What is the atomic electron affinity of nitrogen? It is zero or negative, since the atom doesn't bind an extra electron. Indium's atomic electron affinity is 0.38 eV. The atomic electron affinity of gold is 2.31 eV. Lutetium's atomic electron affinity is 0.24 eV. Radon has no positive atomic electron affinity: its atomic anion is unbound. Gallium's atomic electron affinity is 0.30 eV. Beryllium has no positive atomic electron affinity: its atomic anion is unbound. What is the atomic electron affinity of arsenic? It is 0.80 eV. The atomic electron affinity of manganese is not positive, as its atom forms no stable anion. What is the atomic electron affinity of lithium? It is 0.62 eV.